First-principles data

When YCr2Si2 [I4/mmm] is calculated with r²SCAN + SOC, the magnetic anisotropy constant is 0.14 MJ/m³ and the magnetic anisotropy energy is 0.037 meV per magnetic atom.
When tetragonal CrPd$_{9}$Sn$_{2}$ [P4/mmm] is calculated with r²SCAN + SOC, the magnetic anisotropy constant is 0.54 MJ/m³ and the magnetic anisotropy energy is 0.63 meV per magnetic atom.
We ran r²SCAN + SOC on monoclinic CaFe$_{3}$N$_{3}$ [P2$_{1}$/m] and found that its magnetic anisotropy constant is 0.60 MJ/m³ and its magnetic anisotropy energy is 0.10 meV per magnetic atom.
We ran r²SCAN + SOC on orthorhombic HfVFe [Amm2] and found that its magnetic anisotropy constant is 5.51 MJ/m³, its magnetic anisotropy energy is 1.0 meV per magnetic atom, its magnetic anisotropy field is 67 T, its magnetic hardness parameter is 12.71 and its spin magnetisation is 0.21 T.
We ran r²SCAN + SOC on cubic NbFeCoAl [F$\bar{4}$3m] and found that its magnetic anisotropy constant is -0.88 MJ/m³ and its magnetic anisotropy energy is -0.14 meV per magnetic atom.
When tetragonal MnFe$_{4}$SiB$_{2}$ [I4/mcm] is calculated with r²SCAN + SOC, the magnetic anisotropy constant is -0.50 MJ/m³, the magnetic anisotropy energy is -0.049 meV per magnetic atom and the spin magnetisation is 1.62 T. Experiment gives MnFe4SiB2 (alloy, tetragonal Cr5B3 type, I4/mcm) a saturation moment per atom of 1.065 μB (5 K, SQUID magnetometry).
When cubic Co$_{2}$ZrAl [Fm$\bar{3}$m] is calculated with r²SCAN + SOC, the magnetic anisotropy constant is -0.93 MJ/m³ and the magnetic anisotropy energy is -0.16 meV per magnetic atom.
We ran r²SCAN + SOC on cubic Sr$_{2}$AlRuO$_{6}$ [Fm$\bar{3}$m] and found that its magnetic anisotropy constant is 0.39 MJ/m³ and its magnetic anisotropy energy is 0.28 meV per magnetic atom.
We ran r²SCAN + SOC on Nb6FeCu [I4/mmm] and found that its magnetic anisotropy constant is 0.33 MJ/m³ and its magnetic anisotropy energy is 0.27 meV per magnetic atom.
When tetragonal Zr$_{5}$VSb$_{2}$ [I4/mcm] is calculated with r²SCAN + SOC, the magnetic anisotropy constant is 0.056 MJ/m³ and the magnetic anisotropy energy is 0.061 meV per magnetic atom.
When hexagonal VSe$_{2}$ [P$\bar{6}$m2] is calculated with r²SCAN + SOC, the magnetic anisotropy constant is -0.92 MJ/m³ and the magnetic anisotropy energy is -0.36 meV per magnetic atom.
We ran r²SCAN + SOC on orthorhombic FePd$_{5}$Au$_{6}$ [Immm] and found that its magnetic anisotropy constant is 0.29 MJ/m³, its magnetic anisotropy energy is 0.35 meV per magnetic atom, its magnetic anisotropy field is 3.0 T, its magnetic hardness parameter is 2.44, its bound on the energy product is 12 kJ/m³ and its spin magnetisation is 0.25 T.
We ran r²SCAN + SOC on hexagonal K$_{6}$MnS$_{4}$ [P6$_{3}$mc] and found that its magnetic anisotropy constant is 0.0030 MJ/m³ and its magnetic anisotropy energy is 0.0059 meV per magnetic atom.
We ran r²SCAN + SOC on orthorhombic Fe$_{2}$NiRh [Cmmm] and found that its magnetic anisotropy constant is 0.059 MJ/m³, its magnetic anisotropy energy is 0.0062 meV per magnetic atom and its spin magnetisation is 1.84 T.
When tetragonal Cu$_{2}$CrSiS$_{4}$ [I$\bar{4}$2m] is calculated with r²SCAN + SOC, the magnetic anisotropy constant is 0.44 MJ/m³ and the magnetic anisotropy energy is 0.40 meV per magnetic atom.
We ran r²SCAN + SOC on C18H16MnN5O4 [P-1] and found that its magnetic anisotropy constant is 0.23 MJ/m³ and its magnetic anisotropy energy is 0.59 meV per magnetic atom.